PET-OMat-S (machine-learned potential) predicts that ZnO in P3m1, no. 156 ((0001) in-plane biaxial strain of +2.4%) has a mean atomic volume of 12.8 Å3/atom. Measurements on unstrained ZnO (P63mc) find a volume of 11.90 Å³/atom (293 K, diffraction). DFT-r2SCAN gives Cu2Ba3O5 in Cmcm, no. 63 a magnetic moment per atom of 0.00 μB/atom. DFT-r2SCAN predicts that PtGe in C2/m, no. 12 has an abs. cross section per particle volume (small sphere in water, 400–700 nm) of 12 μm²/μm³ and an abs. cross section per particle volume (small sphere in water, 700–1350 nm) of 6.0 μm²/μm³. DFT-HSE06 predicts that InScN2 in Cm, no. 8 has an average In-site bond length (4 nearest neighbors) of 2.161 Å. DFT-r2SCAN predicts that Cu3(PO4)2·H2O in C2/c, no. 15 has an electron density-of-states effective mass of 9.6 m₀, an effective density of states at the conduction band edge at room temperature of 7.4e+20 per cm³, a ΔE to next CB (same spin) of 0.06 eV, a hole mass of 9.0 m₀, a m*_DOS,h of 9.5 m₀ and a valence band effective density of states N_v at room temperature of 7.4e+20 per cm³. r²SCAN+rVV10 shifted to the HSE06 gap gives C9H14ClNO6 in C2/c, no. 15 an E_onset (direct absorption, α = 1/μm) of 4.42 eV, a computed energy difference ΔE (absorption onset minus band gap) of 0.02 eV, an E_onset (direct absorption, α = 10/μm) of 4.48 eV, an absorption coefficient at 589 nm from direct transitions of 0.00 per μm and a maximum theoretical PV efficiency for a 0.5-micrometer-thick absorber (direct absorption only) of 0.0 %. DFT-r2SCAN predicts that ScPtAl4Ge2 in R-3m has an electric field gradient V_zz at Sc of 0.30 ×10²¹ V/m², an asymmetry parameter η of the Sc EFG tensor of 0.00, a magnitude of the Sc quadrupole coupling constant of 1.62 MHz, a maximum scandium nuclear quadrupole resonance (NQR) frequency of 0.347 MHz, an electric field gradient V_zz at Ge of -0.95 ×10²¹ V/m² and an asymmetry parameter η of the Ge EFG tensor of 0.00. r²SCAN0 predicts that triclinic WCuO4 in P-1, no. 2 has a heat of formation of -1.83 eV atom⁻¹. In the lab, it shows a formation enthalpy of -1105 kJ/mol (298 K). DFT-PBEsol predicts that Na2ZrF6 in P-62m has a G_H of 28.68 GPa, a polycrystalline Young's modulus (Hill) of 74.78 GPa, a C11 of 99.84 GPa, a C12 of 50.89 GPa and a C13 of 30.02 GPa. r²SCAN+rVV10 predicts that Ca2O2Br3 in C2/m, no. 12 has a c-axis hole effective mass of 2.1 m₀ and a m*_h,b of 21 m₀. r²SCAN+rVV10 gives P-4m2 InGaP2(001) [zincblende (100)] on Pbca PdS2(001) a work of separation of 0.60 J/m2, a shortest interatomic distance across the interface of 2.87 Å and an interfacial dipole energy of -0.27 eV. DFT-r2SCAN predicts that Al2GaSr2 in C2/m, no. 12 has a mean atoms-in-molecules (AIM) basin volume for Sr of 22.4 Å3, a mean atoms-in-molecules (AIM) basin volume for Ga of 38.1 Å3 and a mean atoms-in-molecules (AIM) basin volume for Al of 31.4 Å3. r²SCAN and r²SCAN+rVV10 predicts that WSe2 in P-6m2, no. 187 has a high-frequency dielectric constant of 10.2, a lattice contribution to the permittivity ε_latt of 0.11, a refraction index of 3.20, a linear birefringence of 1.520, an optical reflectivity at photon energies below E_g of 0.274 and an optical polarizability of 12.2 Å³ per formula unit. When WSe2 (P63/mmc) is measured, the refractive index is 4.5. When WSe2 (layered, uniaxial, P63/mmc) is measured, the size of the birefringence is 1.34 (at 1550 nm, optically negative, spectroscopic ellipsometry). r²SCAN+U+rVV10 predicts that NaCaTiCl6 in C2/c has a Ti magnetic moment of 0.84 μB. DFT-r2SCAN gives the (100) SnZr3O8 surface in P-43m, no. 215 a specific surface energy of 1.56 J/m2. r²SCAN+rVV10 with HSE06 band edges predicts that a Ca antisite on the Bi site in Bi2Ca2Se5 in P-3m1, no. 164 (under the most favorable growth conditions for the defect) has a formation energy with the Fermi level at midgap of 0.09 eV. DFT-r2SCAN gives NpO5P in Pnma, no. 62 a heat of formation of -2.85 eV atom⁻¹. r²SCAN+U predicts that LiFeVP2O10H2 in P1, no. 1 has an electron density-of-states effective mass of 5.9 m₀, an effective density of states at the conduction band edge at room temperature of 3.6e+20 per cm³, a ΔE to next CB (same spin) of 0.14 eV, a hole mass of 9.0 m₀, a m*_DOS,h of 7.0 m₀ and a valence band effective density of states N_v at room temperature of 4.6e+20 per cm³. r²SCAN with HSE06 band edges predicts that As incorporated on the Se sublattice in ternary skutterudite Rh2Ge3Se3 in R-3, no. 148 (Wyckoff site 18f, x = 0.02, y = 0.19, z = 0.33, optimal growth conditions for forming this defect) has a formation energy at the VBM for charge state 0 of 0.20 eV and a formation energy at the VBM for charge state -1 of 0.20 eV. DFT-r2SCAN predicts that RuIrB2 in P-6m2 has an asymmetry parameter η of the Ru EFG tensor of 0.00. DFT-r2SCAN predicts that In8AuMg2 in P4/mmm, no. 123 has a plasma energy ħω_p of 7.47 eV, a Fermi velocity v_F (rms) of 11.1 ×10⁵ m/s, a bulk resistivity × electron mean free path of 10.3 ×10⁻¹⁶ Ω m², a plasma frequency along the direction where it is lowest of 7.08 eV, an ω_p,max of 7.66 eV and a ρ × λ (best axis) of 9.97 ×10⁻¹⁶ Ω m². PBEsol+U+SOC gives Pu2SOF2 in P-4m2 a max. atomic spin moment m_s of 4.738 μB and a largest absolute orbital contribution to an atom's magnetic moment of 3.566 μB. DFT-PBEsol gives Al5P4As in Imm2, no. 44 (remark: doubtful) an electron band mass of 0.31 m₀. r²SCAN+rVV10 with HSE06 band edges gives Se incorporated on the Br sublattice in WOBr4 in I4, no. 79 (remark: further charges may be stable) a charge-state transition level (3+/+) referenced to the VBM of 0.46 eV, a charge-state transition level (3+/+) under the CBM of 1.34 eV, a charge-state transition level (+/0) referenced to the VBM of 1.14 eV, a donor ionization energy (+/0) of 0.66 eV, an acceptor ionization energy (0/-) of 1.19 eV and a charge-state transition level (0/-) under the CBM of 0.62 eV. DFT-r2SCAN gives PtCaTeO6 in P-31c, no. 163 a ratio of bulk modulus to shear modulus of 2.04, a compressional wave velocity of 5.41 km/s, a transverse sound velocity of 2.95 km/s, an average speed of sound of 3.29 km/s, a Debye temperature T_D of 415 K and a κ_ph,min of 1.1 W/(m·K). r²SCAN+rVV10 with HSE06 band edges gives monolayer MoSi2N4/TaN(110) (remark: this method failed a lab check: a barrier's change between two contacts, against spectra) a Schottky barrier to the conduction band of -0.0146 eV and a Schottky barrier to the valence band of 2.39 eV. r²SCAN+rVV10 gives C10H8N14O10 in P-1, no. 2 a closest H–N contact distance of 1.02 Å, a closest C–H contact distance of 1.08 Å, a closest O–N contact distance of 1.23 Å, a closest C–N contact distance of 1.30 Å and a closest C–O contact distance of 1.34 Å. DFT-r2SCAN gives AlW5Nb6 in Immm, no. 71 an electric field gradient V_zz at Al of 0.15 ×10²¹ V/m², an asymmetry parameter η of the Al EFG tensor of 0.09, a magnitude of the Al quadrupole coupling constant of 0.522 MHz and a maximum aluminum nuclear quadrupole resonance (NQR) frequency of 0.156 MHz. DFT-r2SCAN gives TiWSn2 in P-3m1 a site magnetic moment (max.) of 1.36 μB, a J_s of 0.04 T and a Fermi-level spin polarization magnitude of 10 %. r²SCAN+rVV10 predicts that BiSbTe3 in R3m, no. 160 (temperature: 300 K) has a median group speed of heat-carrying modes in the direction of best heat conduction of 1.0 km/s and a median lifetime of the phonons responsible for heat conduction along the easiest heat-flow direction of 14 ps. r²SCAN+rVV10 predicts that Sr4SbNTe in Cmcm, no. 63 (temperature: 300 K) has an upper cut-off frequency enclosing 50% of the integrated spectral thermal conductivity κ(ω) of 41 1/cm and an upper cut-off frequency enclosing 90% of the integrated spectral thermal conductivity κ(ω) of 190 1/cm. DFT-PBEsol gives Cd2CoSn in P63/mmc a heat of formation of 0.04 eV atom⁻¹.